Simulation summary

| Formula | Space group | System | Functional | Remark | Result | measured |
|---|---|---|---|---|---|---|
| TlCuThSe3 | No. 63 | thallium-on-copper antisite (Tl_Cu) | r2SCAN+rVV10 with HSE06 band edges | further charges may be stable | zero phonon line (electron capture at charge +2) 1.50 eV; relaxation energy (electron capture at charge +2) 0.51 eV; mean phonon energy (electron capture at charge +2) 18 meV; lower bound on the Huang Rhys factor (electron capture at charge +2) 28.4; classical barrier to nonradiative capture (electron capture at charge +2) 0.49 eV; emission peak if radiative (electron capture at charge +2) 0.99 eV | - |
| AgCuAl2Se4 | No. 121 | - | GW (G0W0 from r2SCAN) | - | quasiparticle weight at valence top 0.74; quasiparticle weight at conduction bottom 0.80 | - |
| Cd2FeNpO6 | No. 2 | - | r2SCAN+U | - | effective density of valence states at 300 K 1.2e+20 per cm³; distance to the next valence band of its spin 1.92 eV; distance to the valence top of the other spin 1.04 eV | - |
| MgGaAl14 | Amm2 | - | r2SCAN | - | nearest neighbours (Al–Al) 2.81 Å; nearest neighbours (Ga–Al) 2.81 Å; nearest neighbours (Mg–Ga) 2.83 Å | - |
| amorphous Ge37Sb27S36 | - | - | r2SCAN with HSE06's shift | a learned potential made the glass | refractive index at 1550 nm 4.124 | - |
| RePt3O6 | No. 65 | - | r2SCAN+rVV10 | - | formation energy -0.60 eV per atom | - |
| PtSe2 | R-3m | - | r2SCAN and r2SCAN+rVV10 | - | static dielectric constant 18.8 | - |
| amorphous Al-N (50 at.% N, balance Al) | - | substitutional sulfur impurity at the nitrogen site (S_N), mean over sites | HSE06 | this method failed its lab check in oxides; a learned potential made the glass; the carrier often lies away from the defect | transition level above valence band (+2/+1) 0.19 eV; transition level below conduction band (+2/+1) 3.33 eV; transition level above valence band (+1/0) 2.94 eV; transition level below conduction band (+1/0) 0.58 eV; transition level above valence band (0/-1) 2.89 eV; transition level below conduction band (0/-1) 0.63 eV | - |
| Mg3CdTeS3 | R3m | - | PBEsol | - | electron effective mass 0.23 electron masses | - |
| Zr2CoCu | P21/m | - | r2SCAN | - | elastic constant (C46) -2.5 GPa | - |
| Ba2PdSn2 | C2/m | - | r2SCAN | - | reflectance (450 nm) 45 %; reflectance (550 nm) 43 %; reflectance (633 nm) 47 %; reflectance (650 nm) 47 % | - |
| TlSrCrCl6 | No. 163 | - | r2SCAN+U+rVV10 | - | band centre from the valence band top (filled shells, Cl 3p) -2.17 eV | - |
| tetragonal W5Si3(110) deposited on cubic AlAs(110) | - | - | r2SCAN+rVV10 with HSE06 band edges | this method failed a lab check: a barrier's change between two metals on one substrate | electron barrier 0.824 eV; hole barrier 1.16 eV | - |
| NiBiIn4 | No. 123 | - | HSE06 | - | volume 25.4 Å³ per atom | - |
| Ta3Al2 | No. 127 | (100)-oriented surface, 17.3 Å film | MGGAC | - | calculated band gap 0.00 eV | - |
| Ca3GeO | No. 74 | - | r2SCAN+D3(BJ)-ATM | - | calculated smallest direct gap 0.360 eV | optical gap = 0.8 eV (from a Tauc plot for a direct gap, at room temperature, by diffuse reflectance, on a pressed powder) |
| SrZnAsO | No. 164 | - | r2SCAN | - | band gap's slope at 300 K -0.18 meV/K; band gap's zero point shift -93 meV; band gap's shift at 300 K -120 meV; band gap's change from 0 to 300 K -27 meV; mean electronic permittivity 7.00 | - |
| Na2PdP2O7 | No. 15 | substitutional carbon impurity at the oxygen site (C_O), site 8f at 0.11 0.22 0.01, in the growth that favours it most | r2SCAN with HSE06 band edges | - | formation energy with Fermi level at valence band top (charge +2) 5.67 eV; formation energy with Fermi level at valence band top (charge +1) 5.52 eV; formation energy with Fermi level at valence band top (charge 0) 6.86 eV; formation energy with Fermi level at valence band top (charge -1) 9.76 eV | - |
| Ir3Si2 | P-3m1 | - | r2SCAN | - | mean interband ε2 from 800 to 2500 nm 13 | - |
| CuHg2GaS4 | No. 82 | vacant copper site (Va_Cu), in the growth that favours it most | r2SCAN with HSE06 band edges | - | formation energy with Fermi level in mid gap 0.30 eV | - |
| La2MgZn3Ge4 | No. 115 | - | r2SCAN | - | permittivity at 633 nm (ε1) 5.3; permittivity at 633 nm (ε2) 25 | - |
| CsRbNbI6 | No. 5 | - | r2SCAN+rVV10 | - | magnetic moment 0.11 μB per atom | - |
| LiPuIr | No. 129 | - | r2SCAN | - | formation energy -0.49 eV per atom | - |
| beryllia (BeO) | No. 223 | at 5 GPa | Tersoff (force field) | without LO-TO splitting | highest zone-center phonon 1274 cm⁻¹ | BeO (bromellite, P63mc) at ambient pressure: highest zone-centre phonon = 1097 cm⁻¹ (Raman) |